{"compound": "Ca3Rh2Pt2Ge4", "space_group": "Immm", "method": "r2SCAN", "resistivity times mean free path along worst axis [×10⁻¹⁶ Ω m²]": 38.6}
{"compound": "AuPF6", "space_group": "F-43m", "method": "LDA", "mean electron effective mass [m_e]": 0.51}
{"compound": "K2Li2SnTe4", "space_group": "C222", "method": "r²SCAN+D3(BJ)-ATM", "lowest optical phonon at the zone centre (negative if imaginary) [cm⁻¹]": 37.66}
{"compound": "TeSeO4", "space_group": "Cc", "system": "Sn replacing Te", "method": "r²SCAN with HSE06 band edges", "remark": "further charges may be stable", "zero phonon line (hole capture at charge -2) [eV]": 2.33, "relaxation energy (hole capture at charge -2) [eV]": 1.23, "mean phonon energy (hole capture at charge -2) [meV]": 44, "lower bound on the Huang Rhys factor (hole capture at charge -2)": 27.7, "classical barrier to nonradiative capture (hole capture at charge -2) [eV]": 0.25, "emission peak if radiative (hole capture at charge -2) [eV]": 1.11}
{"compound": "CaPdNiAl5", "space_group": "Imm2", "method": "r2SCAN", "lattice constant a [Å]": 3.960, "lattice constant b [Å]": 7.254, "lattice constant c [Å]": 9.697}
{"compound": "monoclinic ZrO2", "system": "O self-interstitial", "method": "HSE06", "remark": "further charges may be stable", "transition level above valence band (+2/0) [eV]": 1.00, "transition level below conduction band (+2/0) [eV]": 4.26, "transition level above valence band (0/-2) [eV]": 2.50, "transition level below conduction band (0/-2) [eV]": 2.76}
{"compound": "C8H4Cu3IN8", "space_group": "C2/m", "method": "r²SCAN+rVV10", "volume [Å³/atom]": 11.4, "experiment": "volume 11.94 Å³/atom (220 K, diffraction)"}
{"compound": "HfSTe", "space_group": "R-3m", "system": "at 6 GPa", "method": "r²SCAN+rVV10", "density of states within about 0.2 eV of the Fermi level [states/eV per atom]": 0.216}
{"compound": "La2Mo2Si2C", "space_group": "C2/m", "method": "r2SCAN", "unscreened plasma energy of free electrons [eV]": 1.88, "least unscreened plasma energy over polarisations [eV]": 1.49, "lowest plasmon [eV]": 15.16, "sunlight absorbed by an opaque piece [%]": 49, "daylight through a 10 nm film [%]": 24, "width of hyperbolic range [eV]": 0.00}
{"compound": "Ruddlesden–Popper Ba3Sn2O7", "method": "r2SCAN", "electron density of states mass [m_e]": 0.39, "effective density of conduction states at 300 K [per cm³]": 6.1e+18, "distance to the next conduction band [eV]": 1.79, "hole mass [m_e]": 3.5, "hole density of states mass [m_e]": 9.9, "effective density of valence states at 300 K [per cm³]": 7.8e+20}
{"compound": "BaNbF6", "space_group": "C2/m", "method": "HSE06", "sizes of the largest moments within atomic spheres (Nb) [μB]": 0.49}
{"compound": "K2Pb(SO4)2", "space_group": "R-3m", "method": "r2SCAN", "vibrational free energy (50 K) [meV/atom]": 78, "vibrational free energy (100 K) [meV/atom]": 75, "vibrational free energy (200 K) [meV/atom]": 61, "vibrational free energy (298 K) [meV/atom]": 40, "vibrational free energy (600 K) [meV/atom]": -59, "vibrational free energy (1000 K) [meV/atom]": -242}
{"compound": "Ta3AlN", "space_group": "Cmcm", "method": "r2SCAN", "remark": "metallic, and in good metals electrons carry most of the heat", "bulk over shear modulus": 2.22, "longitudinal sound speed [km/s]": 5.27, "transverse sound speed [km/s]": 2.80, "mean sound speed [km/s]": 3.12, "Debye temperature [K]": 382, "minimum lattice thermal conductivity [W/(m K)]": 1.0}
{"compound": "Li4Ta3NbO12", "space_group": "R3", "method": "r2SCAN", "electronic permittivity": 4.72, "ionic permittivity": 33.2, "refractive index": 2.17, "birefringence": 0.004, "reflectance below the gap": 0.137, "electronic polarisability [Å³ per formula unit]": 27.8}
{"compound": "ZrIr3", "space_group": "P63/mmc", "method": "r2SCAN", "plasma frequency [eV]": 5.36, "rms Fermi velocity [×10⁵ m/s]": 5.28, "resistivity times mean free path [×10⁻¹⁶ Ω m²]": 9.81, "lowest plasma frequency [eV]": 5.21, "highest plasma frequency [eV]": 5.64, "resistivity times mean free path along best axis [×10⁻¹⁶ Ω m²]": 8.81}
{"compound": "Sn2Te2SeS", "space_group": "Pm", "method": "PET-OMat-S (machine-learned potential)", "lowest optical phonon at the zone centre (negative if imaginary) [cm⁻¹]": 49.81}
{"compound": "Ti2S3Te", "space_group": "P3m1", "system": "at 4 GPa", "method": "r²SCAN+D3(BJ)", "density of states within about 0.2 eV of the Fermi level [states/eV per atom]": 0.312}
{"compound": "CsIO3", "space_group": "R3m", "system": "-1.6% biaxial strain in the (0001) plane", "method": "r2SCAN", "remark": "doubtful: two programs disagree under PBEsol", "mean distance to the nearest neighbour [Å]": 2.091, "shortest distance from O to its first shell of neighbours [Å]": 1.813, "longest distance from O to its first shell of neighbours [Å]": 1.813}
{"compound": "Mg2Cu3Au4", "space_group": "C2/m", "method": "r2SCAN", "unscreened plasma energy of free electrons [eV]": 7.14, "least unscreened plasma energy over polarisations [eV]": 6.77, "plasmonic quality −ε1/ε2 at 633 nm": 2.4, "sunlight absorbed by an opaque piece [%]": 21, "daylight through a 10 nm film [%]": 44, "width of hyperbolic range [eV]": 0.00}
{"compound": "VS", "space_group": "P-6m2", "system": "on the lattice of NbS", "method": "PBEsol+DMFT", "largest lasting moment of a d shell in the paramagnet [μB]": 0.968, "largest instantaneous moment of a d shell [μB]": 2.186, "mass enhancement of the quasiparticles": 1.896}
{"compound": "Rb2AlNp3O12", "space_group": "R-3m", "method": "r2SCAN", "calculated band gap [eV]": 0.00}
{"compound": "CaPdF4", "space_group": "I-4m2", "method": "HSE06", "calculated least direct gap [eV]": 4.14, "calculated band gap with spin-orbit coupling [eV]": 3.96}
{"compound": "In3Ga3Sb2P4", "space_group": "Cm", "system": "+1.6% biaxial strain in the (001) plane", "method": "PBEsol", "energy relative to the unstrained cell [meV/atom]": 4.325, "mean in-plane stress, positive in tension [GPa]": 1.684}
{"compound": "GdHBrCl", "space_group": "P-6m2", "method": "r²SCAN+rVV10", "distance to the next valence band of its spin [eV]": 0.35}